At the r²SCAN level, Ba2GdTaO6 (barium gadolinium tantalate) in I4/m shows a volumetric mass density of 7.66 g/cm³, a signed distance to the hull of all other phases (positive above) of -71 meV per atom and a cohesive energy (E_coh) of 6.74 eV atom⁻¹.
According to HSEsol, AgCu8 in I4/mmm (biaxially strained by +1.6% in the (001) plane) has a V/N of 12.2 A^3/atom.
In the lab, unstrained S (α, orthorhombic, Fddd) shows a refractive index of 2.0377 (at 589 nm, orthorhombic). At the GW (G0W0 from PBEsol) level, rhombohedral sulphur (biaxially strained by -1.5% in the (11-20) plane) shows a threshold energy for strong absorption (10 per micrometer) of 4.575 eV, a reflectance at 589 nm of 16.48 %, a refractive index at 589 nm of 2.366, a 589 nm extinction coefficient of 0.000, a refractive index at 193 nm of 2.259 and a 193 nm extinction coefficient of 1.499.
At the r²SCAN level, BaZnIn2Ge in Imm2 shows an ε2 at 0.5 eV excluding the intraband (Drude) term of 46, an ε2 at 0.75 eV excluding the intraband (Drude) term of 26, an ε2 at 1 eV excluding the intraband (Drude) term of 22, an ε2 at 1.25 eV excluding the intraband (Drude) term of 23, an ε2 at 1.5 eV excluding the intraband (Drude) term of 27 and an ε2 at 2 eV excluding the intraband (Drude) term of 25.
As measured, ZnMoO4 (P-1) has a volume of 14.27 Å³/atom (diffraction). According to r²SCAN+D3, triclinic zinc molybdate (remark: D3 may have made this false) has a V/N of 14.2 A^3/atom.
According to r²SCAN, Ca8Rh in Fm-3m has a V/N of 39.1 A^3/atom.
According to MACE-MPA-0+D3(BJ) (machine-learned potential), In5GaSe3S3 in Cm has a V/N of 27.9 A^3/atom.
At the r²SCAN + SOC level, CB electrons in BaGaGeH in P3m1 (remark: The undoped crystal's own electrons and holes change the coefficient by 10 μV/K or more up to 10¹⁸ per cm³ at 900 K, and the second set's often at heavier doping and lower temperature too. Those values hang on the gap, and on giving electrons and holes the same relaxation time. r2SCAN usually makes a gap too narrow. HSE06 gives these bands a gap of 0.81 eV) shows a Seebeck coefficient at 600 K and a carrier concentration of 1e+18 cm⁻³ of -356 μV/K, a Seebeck coefficient at 600 K and a carrier concentration of 1e+19 cm⁻³ of -226 μV/K and a Seebeck coefficient at 600 K and a carrier concentration of 1e+20 cm⁻³ of -160 μV/K.
At the r²SCAN level, ZrNbC in P-3m1 (pressurized to 5 GPa) shows a V/N of 15.2 A^3/atom.
At the r²SCAN with HSE06 band edges level, a carbon-on-silicon antisite (C_Si) in 2H-silicon carbide in P6_3mc (optimal growth conditions for forming the defect) shows an E_form (EF at midgap) of 3.27 eV.
According to rev-vdW-DF2, SnBr2 (stannous bromide) in Pnma (-1.5% strain applied along the [001] axis) has an electron band mass of 0.52 mₑ.
At the r²SCAN level, Ni2RuZnN in P4/mmm shows a m(Ni) of 0.06 μ_B and a m(Ru) of 0.12 μ_B.
According to r²SCAN, Ba2Y2S5 in C2/m has a volumetric mass density of 4.01 g/cm³ and a cohesive energy (E_coh) of 5.39 eV atom⁻¹.
According to GGA-PBEsol, Pd in Fm-3m (+3.6% uniaxial strain along [110]) has an electron-phonon coupling strength λ of 0.357 and an electron mean free path at 300 K of 7.455 nm.
At the r²SCAN level, Pd7AgGe2 in I4/mmm shows a NN Pd–Ge separation of 2.46 Å, a NN Pd–Ag separation of 2.84 Å and a shortest Pd–Pd distance of 2.84 Å.
According to r²SCAN+rVV10, P4_2/mnm TiO2(100) with an I4_1/amd ZrSiO4(110) overlayer, coincidence cell 2 has an ideal work of separation of 1.94 J/m2, a shortest film–substrate distance of 1.94 Å and an interface dipole potential of 0.210 eV.
At the r²SCAN level, CrFe2Ni in Cmm2 shows a formation energy of 0.13 eV atom⁻¹.
According to r²SCAN, La2Pd4AgSn3 in P-4m2 has a density of states at the Fermi energy including spin-orbit interaction of 0.59 per eV per atom.
According to r²SCAN+rVV10, C26H22Ag2F14O4S2 in P-1 has a bulk modulus divided by modulus of rigidity of 2.50, a longitudinal speed of sound of 3.13 km/s, a transverse sound velocity of 1.60 km/s, an average sound speed v_avg of 1.79 km/s, a characteristic Debye temperature Θ of 243 K and a minimum lattice thermal conductivity of 0.73 W/(m K).
According to r²SCAN, SrRh2B2 in Fddd has an ε2 at 0.5 eV excluding the intraband (Drude) term of 33, an ε2 at 0.75 eV excluding the intraband (Drude) term of 26, an ε2 at 1 eV excluding the intraband (Drude) term of 31, an ε2 at 1.25 eV excluding the intraband (Drude) term of 19, an ε2 at 1.5 eV excluding the intraband (Drude) term of 14 and an ε2 at 2 eV excluding the intraband (Drude) term of 19.
According to r²SCAN+rVV10, EuYAuTe3 in Cmcm has a magnitude of the spin contribution to the europium magnetic moment in the presence of SOC of 6.90 μ_B and a net μ_spin (SOC) of 6.98 μB per formula unit.
At the r²SCAN+rVV10 level, K5BaZrAs4 in Cc shows a density of states at the Fermi level of 0.68 per eV per atom.
According to r²SCAN, YPS in P4/nmm has an average QTAIM charge of Y of 1.93 e, an average QTAIM charge of P of -0.60 e and an average QTAIM charge of S of -1.33 e.
At the r²SCAN level, TiRuNi3Al3 in Amm2 shows a cell length a of 4.152 Å, a length of lattice vector b of 8.418 Å, a c of 5.750 Å, a volumetric mass density of 6.708 g/cm³, a ⟨dNN⟩ of 2.514 Å and a d_min(Ti–first shell) of 2.527 Å.